Ru3Zn in I4/mmm was studied in HSE06, where its ΘD (elastic) equals 421.8 K.
Within r2SCAN, Al2Ru in P4/mmm is found to have a ΘD (elastic) of 577.8 K. When Al2Ru (orthorhombic TiSi2 type, Fddd) is measured, the Debye temperature is 520 K (ceramic, from elastic constants, ultrasonic pulse echo).
SrPb₂Te₃ in No. 164 was studied in rev-vdW-DF2, where its ΘD (elastic) equals 184.9 K.
CsKC₈N₆ in No. 8 was studied in PBEsol, where its ΘD (elastic) equals 175.3 K.
Within HSE06, Ba₂N₂H in No. 15 is found to have a ΘD (elastic) of 236.8 K.
CdTaNi₂ in No. 123 was studied in HSE06, where its ΘD (elastic) equals 321.4 K.
VHf₂MoC₄ in No. 47 was studied in PBEsol, where its ΘD (elastic) equals 638.1 K.